Reported measurements

[experimental] KPH3NO3 (P21/c, 72 atoms per cell, diffraction): unit cell volume = 854.7 Å³
[experimental] Sr3Ti2O7 (I4/mmm, Z = 2, powder, 300 K, X-ray diffraction): unit cell volume = 309.2 Å³
[experimental] CaB3H3O7 (P21/c, 56 atoms per cell, diffraction): unit cell volume = 489.7 Å³
[experimental] Ti3ZnC2 (P63/mmc, 12 atoms per cell, powder XRD): unit cell volume = 155.2 Å³
[experimental] Sn21H14Cl16O20 (R32, hexagonal axes, 213 atoms per cell, diffraction): unit cell volume = 3827 Å³
[experimental] Cd3P2 (D5_9 type, P42/nmc, Z = 8): unit cell volume = 946 Å³
[experimental] Ni2Mn5Bi4 (F-43m, Z = 8, 293 K, neutron powder diffraction): unit cell volume = 1798 Å³
[experimental] CaF2 (Fm-3m, Z = 4): unit cell volume = 161.9 Å³